LuOBr (P4/nmm, 6 atoms per cell) by measurement -> volume of the conventional unit cell 119.2 Å³
Si2NCl5 (P21/c, Z = 4, diffraction) by measurement -> volume of the conventional unit cell 876.2 Å³
LaNi5 (CaCu5 type, P6/mmm, 6 atoms per cell) by measurement -> volume of the conventional unit cell 86.53 Å³
Cs2GeCl6 (cubic, Fm-3m, Z = 4) by measurement -> volume of the conventional unit cell 1061 Å³